{"formula": "LiYGe", "sg": "P-62m, No. 189", "xc": "DFT (PBEsol)", "shear modulus μ [GPa]": 49, "Young's modulus E [GPa]": 118}
{"formula": "rhombohedral LaCuO₃", "case": "[0001] axis strained by -3%, remaining dimensions unchanged", "xc": "r2SCAN meta-GGA", "mean nearest-neighbor separation [Å]": 2.038, "shortest La–X distance (X in the first shell) [Å]": 2.467, "longest La–X distance (X = first-shell neighbor) [Å]": 2.670}
{"formula": "strontium zirconium oxide", "sg": "Pnma, No. 62", "xc": "r2SCAN meta-GGA", "temperature derivative of thermal pressure in the a direction at room temperature [MPa/K]": 2.7, "compressive thermal stress along b per unit temperature rise in a fixed cell at room temperature [MPa/K]": 4.3, "c-axis thermal pressure coefficient at room temperature [MPa/K]": 4.5}
{"formula": "kasolite (PbUSiO₆·H₂O)", "xc": "r2SCAN meta-GGA", "U 5f orbital occupancy per atom": 2.5, "band center ε_5f − E_VBM of occupied U states [eV]": -2.10, "H 1s orbital occupancy per atom": 0.3, "band center ε_1s − E_VBM of occupied H states [eV]": -7.04, "Si 3p orbital occupancy per atom": 0.9, "band center ε_3p − E_VBM of occupied Si states [eV]": -4.03}
{"formula": "CaPd₄Au₈", "sg": "I4/mmm, No. 139", "xc": "r2SCAN meta-GGA", "real part ε1 of the complex permittivity for 633 nm light": -3.4, "imaginary part of the dielectric function at 633 nm": 14}
{"formula": "Mg₂PdGa", "sg": "P6₃/mmc, No. 194", "xc": "r2SCAN meta-GGA", "average Bader volume of Mg [Å³]": 7.0, "average Bader volume of Pd [Å³]": 35.5, "average Bader volume of Ga [Å³]": 22.2}
{"formula": "CsGaS₃", "sg": "P2₁/c, No. 14", "xc": "HSE06 hybrid DFT", "calculated Eg^dir [eV]": 3.71, "calculated SOC-corrected band gap [eV]": 3.66, "experiment": "band gap = 2.78 eV (powder, optical absorption edge)"}
{"formula": "KTl₂Sc₃F₁₂", "sg": "R-3m, No. 166", "xc": "r2SCAN meta-GGA", "potassium electric field gradient (Vzz) [×10²¹ V/m²]": 2.37, "K quadrupolar asymmetry parameter ηQ": 0.00, "K NQCC (absolute value) [MHz]": 3.45, "frequency of the uppermost K NQR line [MHz]": 1.73, "thallium electric field gradient (Vzz) [×10²¹ V/m²]": -11.1, "Tl quadrupolar asymmetry parameter ηQ": 0.00}